Calculated properties

Compound  Symmetry  Case  Functional  Volume [Å³ per atom]  experiment
hexagonal NbS2 (niobium(IV) sulfide)  P6_3/mmc  -  PBE  21.9  -
elemental barium-I  -  -  rSCAN  66.5  volume 63.44 Å³/atom (300 K, diffraction)
tetragonal ZnCN2 (zinc carbodiimide)  I-42d  -  r²SCAN  13.1  volume 13.16 Å³/atom (293 K, diffraction)
orthorhombic Li2Si2O5 (LS2)  C222_1  -  r²SCAN  12.6  Li2Si2O5 (Ccc2): volume 11.23 Å³/atom (293 K, diffraction)
monoclinic LiMn5O6  C2/m  -  r2SCAN+U  10.3  -
tetragonal SrPd2Sn2  P4/nmm  -  r²SCAN  23.3  -
Cu3Au-type HfRh3  -  -  PBEsol  14.7  volume 14.96 Å³/atom (diffraction)
rhombohedral Li2Cd2In  R3m  -  PBEsol  19.0  -
monoclinic ZrCS  C2/m  +2% isotropic strain within the (001) plane  PET-OMat-S (machine-learned potential)  15.4  -
rock-salt HfC  Fm-3m  -  RPBE  12.8  -
tetragonal LaOs2GeSi  P4/nmm  -  r2SCAN+rVV10  18.2  -
RuHg3  Pm-3m  -  r²SCAN  18.6  -
Li2O  Fm-3m  at 5 GPa  rigid-ion Morse (force field)  7.9  Li2O (Fm-3m) at ambient pressure: volume 8.19 Å³/atom (diffraction)
NbCo2Al  P4/mmm  -  LDA  12.1  -
alpha-aluminium  -  P = 20 GPa  r²SCAN  13.6  Al (Fm-3m) at ambient pressure: volume 16.60 Å³/atom (diffraction)
trigonal MgPt2Al2  P-3m1  -  r²SCAN  16.7  -
monoclinic Er2ScNi2  C2/m  treated as non-magnetic  r²SCAN  20.4  -
Pt  Fm-3m  -  PBEsol  15.0  volume 15.09 Å³/atom (diffraction)
trigonal Al5Si5C4N6  P3m1  -  r²SCAN  10.3  -
NiCu2Au  P4/mmm  -  r²SCAN  12.7  -
monoclinic Cr2NbWO8  Cm  -  r²SCAN  12.4  -
alpha-cuprous tetrachloroaluminate  -  -  rev-vdW-DF2  23.8  CuAlCl4 (Pna21): volume 25.06 Å³/atom (293 K, diffraction)
rocksalt strontium monoselenide  Fm-3m  under uniaxial strain of -1.6% in the [110] direction  PBEsol  29.5  unstrained SrSe (Fm-3m): volume 30.23 Å³/atom (diffraction)
face-centered cubic metallic silver  -  -  LDA  16.1  volume 17.05 Å³/atom (293 K, diffraction)
Li5NbAl2  R-3m  -  r²SCAN  15.7  -
monoclinic Mg4HgS5  C2/m  -  r2SCAN+rVV10  18.9  -
ZnSb2O6  P42/mnm  -  PBE  11.8  volume 11.19 Å³/atom (diffraction)
hexagonal TiTaRu2  P-6m2  -  r²SCAN  15.3  -
cubic AuCdSb  F-43m  -  r²SCAN  24.0  -
trigonal AlBPSb  P3m1  P = 12 GPa  PBEsol+D3(BJ)  17.2  -
SbAl  Pmmn  -  PBE+rVV10L  24.1  SbAl (F-43m): volume 28.86 Å³/atom (diffraction)
tetragonal Ti2Ge2AsTe  P4mm  -  r²SCAN  17.9  -